DFT results

| formula | symmetry | system | functional | remark | result | experiment |
|---|---|---|---|---|---|---|
| Ni2Cu3Ga | Cmcm | - | r2SCAN | - | unscreened plasma energy of the conduction electrons 5.24 eV; smallest principal value of unscreened ħω_p 4.87 eV; lowest plasmon energy 13.53 eV; quasi-static Q$_{LSPR}$ (−ε$_{1}$/ε$_{2}$) at 633 nm 0.45; solar absorptance at zero transmittance 34 %; visible transmittance T$_{vis}$ at a film thickness of 10 nm 27 % | - |
| rock-salt InP | Fm-3m | -0.5% biaxial strain in the (001) plane | PBEsol | - | electronic density of states near the Fermi level (within about 0.2 eV) 0.520 states/eV per atom; ⟨v$_{F}$⟩ 7.558 10⁵ m/s; strain energy 0.588 meV per atom; ⟨σ$_{∥}$⟩ (tension positive) -0.889 GPa | - |
| VNbTa | Imma, No. 74 | - | HSE06 | - | computed VBM–CBM gap 0.0 eV | - |
| LaSi$_{2}$P$_{6}$ | Cmc2$_{1}$, No. 36 | phosphorus vacancy, 4a (0, 0.08, 0.72) | r2SCAN with HSE06 band edges | - | (1+/1−) charge transition level above the VBM 0.69 eV; (1+/1−) charge transition level below the CBM 0.77 eV; (1−/2−) charge transition level above the VBM 0.70 eV; (1−/2−) charge transition level below the CBM 0.75 eV; (2−/3−) charge transition level above the VBM 1.14 eV; (2−/3−) charge transition level below the CBM 0.32 eV | - |
| V6GaGe | Pm-3 | - | r2SCAN | - | V 3d orbital occupancy per atom 4.0; occupied V 3d band centre relative to E$_{F}$ -1.53 eV; Ga 4s orbital occupancy per atom 1.2; occupied Ga 4s band centre relative to E$_{F}$ -7.36 eV; Ga 4p orbital occupancy per atom 2.8; occupied Ga 4p band centre relative to E$_{F}$ -2.83 eV | - |
| TiPt6Zn5 | C2/m | - | r2SCAN | - | DOS at E$_{F}$ with SOC 0.25 per eV per atom; atomisation energy per atom including spin-orbit effects 4.27 eV/atom | - |
| VMg$_{5}$O$_{6}$ | C2/m, No. 12 | - | r2SCAN+U | - | heat of formation -2.9 eV/atom | - |
| Sr$_{2}$GeO$_{4}$ | Pna2$_{1}$, No. 33 | nitrogen substituting for oxygen, 4a (0.25, 0.51, 0.36) | r2SCAN with HSE06 band edges | - | no. of unpaired electrons for defect charge +3 2; no. of unpaired electrons for defect charge +2 1; no. of unpaired electrons for defect charge +1 0.00; no. of unpaired electrons for defect charge 0 1; no. of unpaired electrons for defect charge -1 0.00 | - |
| SnBa$_{4}$S$_{5}$ | I4, No. 79 | - | r2SCAN+rVV10 | has imaginary modes; without LO-TO splitting | highest optical phonon frequency at Γ 243 cm-1 | - |
| VFeO$_{4}$-II | - | - | r2SCAN | - | largest local moment 3.86 Bohr magnetons; μ$_{0M}$ 0.00 T; energy of the lowest non-ferromagnetic order relative to the ferromagnetic state -46 meV per magnetic atom | VFeO4 (P-1): ordered moment 4.51 μB (for Fe, the largest of three sites, along the ellipse's major axis, at 2 K, by neutron diffraction) |
| LaIr2Al3 | P6/mmm | neutral Al-on-Ir antisite, 36-atom cell, from the pure elements | vdW-DF | doubtful: it includes the strain energy of another functional's geometry | formation energy E$_{f}$ 1.6 eV | - |
| U$_{2}$PbSrO$_{8}$ | R$\bar{3}$m, No. 166 | - | r2SCAN + SOC | - | spin splitting of the valence band 0.00 meV; valence-band linear Rashba/Dresselhaus spin-splitting coefficient 0.00 eV Å; spin splitting Δ$_{CB}$ 0.00 meV; SOC-induced spin-splitting parameter α (conduction band) 0.00 eV Å | - |
| IrB$_{2}$ | Pmmn, No. 59 | - | AM05 | - | heat of formation -0.1 eV/atom | - |
| BaCaPb | P4/nmm | (001) surface, 8.4 Å film | r2SCAN | - | E$_{vac}$ − E$_{CBM}$ 1.6 eV | - |
| CuLaBaSe$_{3}$ | Pnma, No. 62 | - | the study of doping limits (r2SCAN+rVV10, against HSE06's band edges) | - | CBM energy minus n-type Fermi-level pinning energy 0.36 eV; p-type doping limit relative to the valence band maximum 0.10 eV; lower of the n-type and p-type doping limits 0.10 eV | - |
| tetragonal Zr$_{5}$Te$_{4}$(110) on X$_{1}$-La$_{2}$SiO$_{5}$(10$\bar{1}$) | - | - | r2SCAN+rVV10 | this method failed a lab check: work of separation | ideal work of separation (W$_{sep}$) 0.852 J/m² | - |
| Pt$_{2}$RhBa$_{6}$ | Pnnm, No. 58 | - | r2SCAN | - | heat of formation -0.5 eV/atom | - |
| In2Te3 | I41md | Te vacancy, site 8b at 0 0.24 0.23 | r2SCAN+rVV10 with HSE06 band edges | - | 300 K emission peak width (FWHM) for capture of a VBM hole by the -1 charge state 0.40 eV | - |
| AuBa$_{5}$O | C2/c, No. 15 | - | r2SCAN | - | magnetic moment per atom 0.0 μB per atom | - |
| K5CuO2(O2) | Cc | (311) surface | r2SCAN+U | may be polar | surface energy σ 0.4 J/m² | - |
| AlAm3O5 | I4/mcm | - | r2SCAN | - | ρ × λ (worst axis) 144 ×10⁻¹⁶ Ω m²; spin polarization of the current 100 % | - |
| LaSi (021) | Cmcm, No. 63 | terminated by La over Si | r2SCAN | - | tensile surface stress τ averaged over in-plane directions 1.8 N/m | - |
| cubic Laves phase ZrW$_{2}$(110) on a SiC(110) (F$\bar{4}$3m) substrate | - | - | r2SCAN+rVV10 with HSE06 band edges | this method failed a lab check: a barrier's change between two metals on one substrate | electron barrier height 0.22 eV; hole barrier height 2.01 eV | - |
| Sn$_{3}$CdCs$_{2}$Se$_{8}$ | P2$_{1}$2$_{1}$2$_{1}$, No. 19 | excess electron self-trapped as a small polaron | r2SCAN+rVV10 | no self-trapped carrier was found | stabilisation energy of the self-trapped state 0.00 eV | - |